{"formula": "In4Al2P3Sb3", "sg": "P3m1", "xc": "MACE-MPA-0 (machine-learned potential)", "remark": "without LO-TO splitting", "highest-frequency Γ mode without LO–TO splitting [cm-1]": 399}
{"formula": "hexagonal Nb2CdC", "sg": "P63/mmc", "xc": "DFT (PBEsol)", "remark": "without LO-TO splitting", "highest-frequency Γ mode without LO–TO splitting [cm-1]": 670}
{"formula": "tetragonal ZnMn2O4 (zinc manganite)", "sg": "I41/amd", "xc": "revTPSS", "remark": "without LO-TO splitting", "highest-frequency Γ mode without LO–TO splitting [cm-1]": 658, "measured": "highest zone-centre phonon 679 cm⁻¹ (tetragonal spinel, ceramic, 300 K, micro-Raman scattering)"}
{"formula": "tetragonal ThGeO4 (thorium germanate)", "sg": "I41/a", "xc": "DFT (r2SCAN)", "remark": "without LO-TO splitting", "highest-frequency Γ mode without LO–TO splitting [cm-1]": 774}